formula, symmetry, case, measured, theory, remark, result
Na2Ag2US4, "C2/m, no. 12", -, -, r²SCAN, -, hole mass (along b) 0.83 m_e; hole mass (at 3° from a) 9.9 m_e
I-copper tungsten sulfide, -, n-type carriers, -, r2SCAN + spin-orbit coupling, -, Seebeck coefficient at 900 K (doping 1e+18 per cm³) -778 μV/K; Seebeck coefficient at 900 K (doping 1e+19 per cm³) -582 μV/K; Seebeck coefficient at 900 K (doping 1e+20 per cm³) -386 μV/K; Seebeck coefficient at 900 K (doping 1e+21 per cm³) -202 μV/K
In2SnTeO8, Cmmm, -, -, r²SCAN, -, static permittivity 12
Ga2SbTe4Cl7, "P2_1/c, no. 14", -, "volume 30.89 Å³/atom (123 K, diffraction)", r2SCAN+rVV10, -, volume 31 Å³/atom
Pd2Au8InSn, P-1, -, -, r²SCAN, -, energy of formation -0.1 eV/atom
GaAl2Te3, C2/m, -, -, HSE06+D3(BJ), -, computed widest gap near the Fermi level 2.066 eV; computed gap between filled and empty levels 2.066 eV
La4RhPtTe2, "P2/m, no. 10", -, -, r2SCAN+rVV10, -, permittivity at 633 nm (ε1) 6.9; permittivity at 633 nm (ε2) 5.1
MnZrNbO6, "P4_2nm, no. 102", -, -, r2SCAN+U, -, density 5.25 g/cm³
Hf deposited on Si (001), -, -, -, r²SCAN, -, interface energy -1.10 J/m²
chloraluminite (AlCl3·6H2O), -, -, -, r2SCAN+rVV10 shifted to the HSE06 gap, -, onset of direct absorption at 1 per μm 6.88 eV; computed onset above band gap 0.22 eV; onset of direct absorption at 10 per μm 7.81 eV; direct absorption at 589 nm 0.00 per μm; efficiency of an ideal solar cell 0.5 μm thick by direct absorption 0.0 %
CaMgGeO4, "Pnma, no. 62", -, -, r²SCAN, -, shear modulus 55 GPa; Young's modulus 139 GPa
Ca3Ag2In, Cmmm, -, -, r²SCAN, -, resistivity times mean free path along worst axis 23.7 ×10⁻¹⁶ Ω m²
Na8Bi2Se, "Immm, no. 71", -, -, r2SCAN+rVV10 shifted to the HSE06 gap, -, refractive index at 589 nm (along a) 3.41; refractive index at 589 nm (along b) 3.55; refractive index at 589 nm (along c) 3.27
ordered Sr0.75Ca0.25O, "Cmmm, no. 65", -, -, r²SCAN, -, highest polar longitudinal frequency 496 cm-1
ordered In0.25Ga0.75N, "R3m, no. 160", +1.5% shear strain between [1-100] and [11-20], -, SevenNet-0 (machine-learned potential), -, lowest optical phonon at the zone centre (negative if imaginary) 76.45 cm⁻¹
PtGe2Te2I2Cl2, P-3m1, -, -, rev-vdW-DF2, -, density 5.80 g/cm³; energy above competing phases 39 meV/atom
Ga3Al2P3S3, Pmm2, "N on S's site, site 2h at 0.5 0.34 0.73", -, r2SCAN with HSE06 band edges, further charges may be stable, emission width at 300 K (electron capture at charge 0) 0.47 eV
La2MgAu4Ga3, P-4m2, -, -, r²SCAN, -, width of hyperbolic range 0.00 eV; mean interband ε2 from 800 to 2500 nm 34
MgAl2O4 (100) on AgCl (100), -, -, -, r2SCAN+rVV10, -, shortest distance across 2.17 Å
MgZrPt2Sb2, I-42d, -, -, r²SCAN, -, field gradient Vzz (Mg) 0.048 ×10²¹ V/m²; field gradient's asymmetry (Mg) 0.00; quadrupole coupling size (Mg) 0.231 MHz; highest NQR line (Mg) 0.069 MHz; field gradient Vzz (Zr) -0.14 ×10²¹ V/m²; field gradient's asymmetry (Zr) 0.00
Rh7B3, "P6_3mc, no. 186", -, -, r²SCAN, -, bulk modulus 258 GPa
Tl3USn2S6, C2/m, -, -, r2SCAN+rVV10, -, nearest neighbours (U–S) 2.63 Å; nearest neighbours (Sn–S) 2.85 Å; nearest neighbours (Tl–S) 3.13 Å
CsCl-type TlI, Pm-3m, -, -, r2SCAN+rVV10 and r2SCAN, -, electron Frohlich coupling 2.72; electron polaron binding 31 meV; hole Frohlich coupling 3.85; hole polaron binding 44 meV; mean longitudinal polar phonon 11 meV
CsCaN3O6, "R3, no. 146", -, -, GGA-PBEsol, -, static permittivity 6